Calculated properties

compound  symmetry  case  method  remark  result  experimental value
KW<sub>2</sub>O<sub>9</sub>As  P2<sub>1</sub>2<sub>1</sub>2<sub>1</sub>  -  DFT-r2SCAN  -  hole eff. mass (a direction) 1.7 m_0; hole eff. mass (c direction) 17 m_0; effective mass of holes in the b direction 46 m_0  -
Sn<sub>2</sub>HfO<sub>6</sub>  P-31m  -  N12  -  lowest zone-centre optic mode frequency (negative when imaginary) 101.2 cm⁻¹; direction-averaged optical dielectric constant 4.365; polarization-averaged long-wavelength refractive index 2.089; signed birefringence (n<sub>ε</sub> − n<sub>ω</sub>) -0.067  -
CuNiMg<sub>2</sub>Ge<sub>2</sub>  Ibam  -  DFT-r2SCAN  -  bulk modulus K 87 GPa  -
Ga<sub>2</sub>AsSb(001) covered by Mg  -  -  DFT-r2SCAN  -  interfacial energy per unit area (γ<sub>int</sub>) -0.182 J/m^2  -
C<sub>9</sub>H<sub>7</sub>BrCuN<sub>3</sub>O<sub>2</sub>  P-1  (111) slab, terminated by OH<sub>2</sub> (out of C<sub>4</sub>O<sub>2</sub>H<sub>4</sub>) over C<sub>4</sub>OH<sub>2</sub> (out of C<sub>4</sub>O<sub>2</sub>H<sub>4</sub>) and CuC<sub>4</sub>N<sub>2</sub>H, from the bulk band edges  r²SCAN+rVV10  -  valence band maximum below the vacuum level 4.52 eV  -
crystalline Ti<sub>3</sub>VC<sub>4</sub> on top of ZrO<sub>2</sub>  -  -  r²SCAN with HSE06 band edges  a learned potential made the glass; doubtful  p-type Schottky barrier 3.462 eV  -
GaInKNaF<sub>6</sub>  F-43m  -  PET-MAD-S 1.6 (machine-learned potential)  -  formation energy from the elements -2.82 eV per atom  -
aluminum oxide  C2/m  -  DFT-HSE06  -  theoretical lowest direct band-gap energy E<sub>dir</sub> 6.529 eV  Al2O3 (α, R-3c): band gap 8.8 eV (300 K)
Rb<sub>2</sub>AgS<sub>3</sub>C<sub>3</sub>N<sub>3</sub>  P2<sub>1</sub>/c  -  DFT-r2SCAN  -  shortest C–N bond length 1.17 Å; shortest C–S bond length 1.64 Å; shortest Ag–S bond length 2.52 Å; shortest Rb–N bond length 2.96 Å  -
ZnPd<sub>3</sub>  P6<sub>3</sub>/mmc  -  DFT-r2SCAN  -  electronic density of states at the Fermi level N(E<sub>F</sub>) 1.15 per eV per atom  -
GaMnNi<sub>2</sub>  Fm-3m  -  r²SCAN+D3  from a calculation that gave no moduli  C11 111 GPa; C12 201 GPa; C13 201 GPa; C33 111 GPa; C44 129 GPa; C66 129 GPa  C11 136 GPa (ultrasonic velocities at room temperature), C12 143 GPa (ultrasonic velocities at room temperature), C44 102 GPa (L2_1)
TlFeBr3  Pnma  -  r²SCAN+U+rVV10 shifted to the HSE06 gap  -  direct optical absorption onset E<sub>onset</sub> at 1 μm⁻¹ 3.92 eV; theoretical E<sub>onset</sub> − E<sub>g</sub> 0.61 eV; direct optical absorption onset E<sub>onset</sub> at 10 μm⁻¹ 4.10 eV; direct optical absorption coefficient α at λ = 589 nm 0.00 per μm; theoretical maximum power conversion efficiency of a 0.5 μm thick solar cell from direct absorption 0.2 %  -
PbMgCs<sub>2</sub>Cl<sub>6</sub>  Fm-3m  -  PET-MAD-S 1.6 (machine-learned potential)  -  mean atomic volume 30.8 Å3/atom  -
GdAgCs<sub>2</sub>Br<sub>6</sub>  Fm-3m  -  r²SCAN+rVV10  -  electron density-of-states effective mass 27 m_0; effective DOS N<sub>c</sub> (T = 300 K) 3.4e+21 per cm³; energy of the next same-spin conduction band above the lowest conduction band 0.04 eV; ΔE from CBM to opposite-spin CBM 0.89 eV; effective mass (holes) 0.79 m_0; hole density-of-states effective mass 4.6 m_0  -
gallium nitride  -  Li-Be pair (LiGa–BeGa)  DFT-HSE06  the host may rearrange around Be_Ga–Li_Ga(0)  net spin moment at charge 0 1 μ_B  -
K2Mg3S4  P2/c  -  r²SCAN+rVV10  -  electron density-of-states effective mass 0.32 m_0; effective DOS N<sub>c</sub> (T = 300 K) 4.5e+18 per cm³; gap to the next-higher conduction band 0.59 eV; effective mass (holes) 1.6 m_0; hole density-of-states effective mass 4.0 m_0; effective DOS N<sub>v</sub> (T = 300 K) 2e+20 per cm³  -
InZn<sub>2</sub>Sr<sub>3</sub>Ba<sub>3</sub>  P-62m  -  DFT-r2SCAN  -  magnetic moment at the Ba site 0.04 μ_B  -
Mg5Pd2Ga5  C2/m  -  DFT-r2SCAN  -  hyperbolic window width 0.00 eV; mean imaginary part of the interband dielectric function from 800 to 2500 nm 51  -
AlGa<sub>4</sub>Ni  I4/mcm  -  DFT-r2SCAN  -  Ni 3d orbital occupancy per atom 8.8; normalized first moment of the occupied Ni 3d projected density of states about E<sub>F</sub> -2.72 eV; Ga 4s orbital occupancy per atom 1.1; normalized first moment of the occupied Ga 4s projected density of states about E<sub>F</sub> -6.28 eV; Ga 4p orbital occupancy per atom 2.1; normalized first moment of the occupied Ga 4p projected density of states about E<sub>F</sub> -4.25 eV  -
Ga<sub>2</sub>Au<sub>2</sub>MgSr  P-3m1  (10-10) slab, 7.7 Å film  r²SCAN+SOC  doubtful  mean density of states in a window of roughly ±0.2 eV centred on E<sub>F</sub> 0.525 states/eV per atom  -
YThAl6  P-6m2  -  DFT-r2SCAN  -  bare Drude plasma energy 2.99 eV; lowest principal unscreened plasma frequency 2.25 eV; first (lowest) plasmon energy 14.40 eV; Q<sub>LSP</sub> (−ε′/ε″) at 633 nm 0.09; solar absorptance of an opaque sample 34 %; daylight transmittance of a 10 nm film 12 %  -
Nb<sub>2</sub>K<sub>3</sub>AsSe<sub>11</sub>  Cc  -  revPBE  -  formation energy from the elements -0.71 eV per atom  -
RuRb<sub>3</sub>O<sub>5</sub>  P3<sub>1</sub>21  -  DFT-HSE06  -  maximum absolute local magnetic moment on Ru (atomic-sphere integration) 0.45 μ_B; maximum absolute local magnetic moment on O (atomic-sphere integration) 0.11 μ_B  -
vertical PtSTe/HfSSe heterostructure of monolayers  -  -  r²SCAN+rVV10 with HSE06 band edges  this method failed a lab check: barrier for holes  valence band lineup (HfSSe measured from PtSTe) -1.090 eV  -
bcc arsenic  -  -  DFT-r2SCAN  -  interband contribution to ε<sub>2</sub> at 3 eV 15; interband contribution to ε<sub>2</sub> at 5 eV 2.1  -
AlYCO  P6<sub>3</sub>mc  (10-10) slab  DFT-r2SCAN  -  surface energy γ 1.33 J/m^2  -
Ga<sub>2</sub>AuAgS<sub>4</sub>  I-4  -  DFT-r2SCAN  -  formation energy from the elements -0.54 eV per atom  -
TiHf<sub>2</sub>Mg<sub>3</sub>N<sub>6</sub>  C2/m  -  HSE06+SOC  -  intrinsic σ/τ along the most conductive axis at 900 K 0.00023 ×10¹⁸ per Ω m s; second-highest principal conductivity over scattering time at 900 K without doping 0.00021 ×10¹⁸ per Ω m s; undoped σ/τ along the least conducting axis at 900 K 0.00016 ×10¹⁸ per Ω m s  -
HfMo<sub>2</sub>(111) covered by HfW<sub>2</sub>(111)  -  -  r²SCAN+rVV10  -  work of interfacial separation 7.22 J/m^2; closest atomic contact across the interface 2.67 Å; Φ(HfW<sub>2</sub>) − Φ(HfMo<sub>2</sub>) 1.43 eV  -
Zn<sub>2</sub>HgCdSe<sub>4</sub>  P-42m  -  DFT-r2SCAN  -  formation energy from the elements -0.66 eV per atom  -
IrSnGaS<sub>2</sub>  Cm  -  DFT-r2SCAN  -  bulk modulus K 103 GPa  -
BiCeOSe<sub>2</sub>  P4/nmm  -  DFT-r2SCAN  -  mean atomic volume 24.4 Å3/atom  -